First-principles data

SnVNb [I4mm, No. 107] was studied in r2SCAN meta-GGA, where its atomic volume equals 17.6 Å^3/atom.
antifluorite K2Se [Fm-3m] was studied in vdW-DF2, where its atomic volume equals 39.5 Å^3/atom. Experimentally, it has a volume of 37.69 Å³/atom (diffraction).